Calculated properties

NbMn2Co3 (Cmmm) by r2SCAN -> density of states at the Fermi energy 0.36 per eV per atom
Na6MgS4 (P63mc), interstitial S by r2SCAN with HSE06 band edges -> unpaired-spin count for q = +2 0.00, unpaired-spin count for q = +1 1, unpaired-spin count for q = 0 0.00, unpaired-spin count for q = -1 1, unpaired-spin count for q = -2 0.00
V2Pt9Ga (P4/mmm) by r2SCAN + SOC -> μ_orb of V (spins ∥ c) 0.038 Bohr magnetons, μ_orb of V (spins ∥ a) 0.037 Bohr magnetons
CoB (I4_1/amd), (110) slab, thickness t = 6.2 Å by SOGGA (remark: doubtful: it includes the strain energy of another functional's geometry) -> surface energy 2.71 J/m2
Ge3SeTe2 (Immm) by PET-OMat-S (machine-learned potential) -> G_VRH 29.20 GPa, E_VRH 72.23 GPa, Hill-averaged Poisson ratio 0.237, longitudinal sound velocity vl (polycrystalline) 3.769 km s⁻¹, polycrystalline shear wave velocity 2.214 km s⁻¹, ΘD (elastic) 247.8 K
MoRh2Al8 (Immm) by r2SCAN -> net magnetic moment μ 0.05 μB/atom
Ba3Se2S (Immm), at a temperature of 600 K by r2SCAN+rVV10 -> lattice thermal conductivity 2.5 W m⁻¹ K⁻¹, phonon thermal conductivity of the isotopically pure crystal 2.5 W m⁻¹ K⁻¹, lattice thermal conductivity of a polycrystal with 100 nm grains 1.9 W m⁻¹ K⁻¹, lattice thermal diffusivity αL 2.1 mm²/s, constant-volume heat capacity 1.18 MJ/(m³ K), heat-capacity-weighted mean anharmonic linewidth relative to frequency (%) 4.0
MnGe (P2_13) by LDA -> DOS within ~0.2 eV of EF 0.473 states/eV per atom, spin polarisation near the Fermi level -15.44 %, max. atomic spin moment ms 2.239 Bohr magnetons; vs experiment: ordered moment 1.83 μB (B20 cubic, for Mn, 10 K, neutron powder diffraction)
Pt2AlCrO8 (Immm) by r2SCAN -> net magnetic moment μ 0.10 μB/atom
Pt6GaGe (I-42m) by PBEsol -> electrical resistivity at 300 K 45.3 μΩ·cm
MnBr2·4H2O (P21/c) by r2SCAN+U+rVV10 -> ΔE_hull 0.0 meV atom⁻¹, ρ_calc 2.83 g cm⁻³
RuTlOCl4, neutral vacant Ru site in a sheet, 28 atoms per supercell by LDA -> DOS within ~0.4 eV of EF 0.494 states/eV per atom
Sr2CaAlO4F (Fmmm), at a temperature of 300 K by r2SCAN -> lattice thermal conductivity along the a axis within a single 100 nm grain 2.1 W m⁻¹ K⁻¹, phonon thermal conductivity in the b direction inside one 100 nm grain 2.1 W m⁻¹ K⁻¹, lattice thermal conductivity along the c axis within a single 100 nm grain 2.0 W m⁻¹ K⁻¹
HfSiAs (P4/nmm) by r2SCAN -> volume per atom 17.7 A^3/atom
a-SiO2/mostly crystalline HfO2 interface with a 50/50 Tb/Zr mixed-oxide layer by r2SCAN (remark: a learned potential made the glass) -> threshold voltage shift -0.348 V, thickness added by the inserted layer 2.599 Å, ΔE per cation vs. crystalline oxide 0.112 eV
FeNiRh2 (I4/mmm) by r2SCAN -> small-sphere absorption in water over the 400–700 nm range 9.1 μm²/μm³, small-sphere absorption in water over the 700–1350 nm range 2.3 μm²/μm³
KTlHgCl4 (P2_1/m) by r2SCAN+rVV10 -> K 3p electron count per atom (filled states) 6.0, K 3p-band center vs. VBM (occupied states) -11.74 eV, Tl 6s electron count per atom (filled states) 2.0, Tl 6s-band center vs. VBM (occupied states) -2.76 eV, Tl 6p electron count per atom (filled states) 0.7, Hg 5d electron count per atom (filled states) 10
BaSrScNbO6 (Cm), biaxially strained by +0.5% in the (001) plane by r2SCAN -> longest center-to-vertex distance in the Sr coordination polyhedron 3.139 Å, strain perpendicular to the (001) plane -0.339 %
3C-GaP, gallium–phosphorus divacancy by r2SCAN (remark: the host may rearrange around v_Ga–v_P(-4); v_Ga can rearrange into a lower defect; v_P can rearrange into a lower defect) -> pair binding energy for (Va_Ga–Va_P)′′′′ formed from Va_Ga′′′ + Va_P′ (positive = bound) 0.54 eV
Ag2TeSeS2 (Cc) by r2SCAN+rVV10 and r2SCAN -> C44 10.9 GPa, C55 9.4 GPa, C66 15.0 GPa, C15 2.5 GPa, C25 9.3 GPa, C35 9.9 GPa
AgCd2GaS4 (I-42m), S vacancy, in the growth that favours it most by r2SCAN with HSE06 band edges -> defect formation energy E^f for a mid-gap Fermi level 1.95 eV
Ag2In2SiSe6 (Cc) by strained cells' stresses (r2SCAN+rVV10) -> longitudinal modulus CL as entered in AMSET 59 GPa
Sr2Ca2As2O (I4/mmm) by HSE06 + SOC -> a-axis electrical conductivity per relaxation time σ/τ of the undoped material at 900 K 0.00026 ×10¹⁸ per Ω m s, ratio of c-axis electrical conductivity to relaxation time at 900 K without doping 4.9e-05 ×10¹⁸ per Ω m s
HfTiTaPd (P4mm), (110) slab, thickness t = 4.6 Å by PBEsol -> work function φ 4.00 eV
Co2IrNb4Se12 (C2/m) by r2SCAN+rVV10 -> Co 3d projected DOS at the Fermi level (states/eV per Co atom) 0.19, Ir 5d projected DOS at the Fermi level (states/eV per Ir atom) 0.79, Nb 4d projected DOS at the Fermi level (states/eV per Nb atom) 0.33, Se 4p projected DOS at the Fermi level (states/eV per Se atom) 0.096
Sc6Ge2SbS3 (C2/m) by r2SCAN -> C11 177 GPa, C12 40.0 GPa, C13 33.3 GPa, C22 147 GPa, C23 62.5 GPa, C33 155 GPa
BaY2Te4 (Pnma), Ba-on-Y antisite defect, 4c position, (x, y, z) = (0.06, 0.25, 0.39) by DD-RSH-CAM -> (0/-) level relative to the valence band maximum 0.03 eV, (0/-) level's depth below the conduction band minimum 1.56 eV
Ca3In2 (P42/mnm) by r2SCAN -> density of states at the Fermi energy 0.58 per eV per atom
Pd2AlSn (P4/mmm) by r2SCAN -> 450 nm reflectance 56 %, 550 nm reflectance 66 %, 633 nm reflectance 68 %, 650 nm reflectance 68 %
Sc4BC (Imma), superlattice, 1/1 stacking by r2SCAN -> mean interatomic distance between boron and its 6 nearest neighbouring atoms 2.390 Å
Ti3O (R-3c) by SevenNet-l3i5 (machine-learned potential) -> maximum zone-centre vibrational frequency of the computational cell 314.5 cm⁻¹
NaGaI4 (I-4) by Meep, on r2SCAN with the gap of HSE06 -> extinction ratio of the wire-grid polarizer at 193 nm 36.8 dB, transmittance of the wire-grid polarizer at 193 nm 23 %